Simulation summary

Crystal  Space group  Functional  Result  measured
L12 LaSn3  Pm-3m  r2SCAN  ω_max 142 cm^-1; first moment of the normalized phonon density of states 83 cm^-1; Debye temperature from the mean lattice vibrational frequency 158 K; largest gap in the phonon spectrum 0 cm^-1; zero-point vibrational energy 15.4 meV atom⁻¹; constant-volume specific heat (Cv, 298 K) 0.199 kJ/(kg K)  Debye temperature 205 K (calorimetric, experimental value quoted from Bucher et al.)
orthorhombic Al1 Hf2 Si2  No. 71  r2SCAN  enthalpy of formation -0.67 eV atom⁻¹  -